TaVP (Pnma) by r2SCAN → solar-weighted absorptance of a planar surface 39 %, negative of the ratio of the real to the imaginary part of the permittivity at 633 nm 0.01, reflectance (633 nm) 57 %, reflectance difference between polarizations at 633 nm 3 points, second-highest principal plasma energy divided by the highest 0.83
CaBe2P2 (P-3m1) by HSEsol → calculated minimum vertical band gap 2.127 eV
ZnIr2S4 (Fd-3m) by r2SCAN → bulk modulus B0 122 GPa
NbTi3N4 (Cmmm) by r2SCAN → ΘD (elastic) 857.7 K
antifluorite Li2Se (Fm-3m), +2% biaxial strain in the (111) plane, other dimensions held by MS2 → strain energy Es 4.106 meV atom⁻¹, mean biaxial stress (tension positive) 1.749 GPa
diamond cubic Si by PBEsol → bulk modulus B0 94 GPa; vs experiment: bulk modulus = 97.9 GPa (298 K, adiabatic, Voigt-Reuss-Hill average)
Hf2TiNbN4 (I-4m2) by PBEsol → lattice parameter along the a axis 4.413 Å, cell length c 8.806 Å, mass density 10.73 g cm⁻³, mean nearest-neighbor separation 2.185 Å
rock-salt BaSe (Fm-3m), -0.75% biaxial strain in the (001) plane by MS2 → cell volume per atom 36 Å³/atom; vs experiment: unstrained BaSe (Fm-3m): volume = 35.94 Å³/atom (diffraction)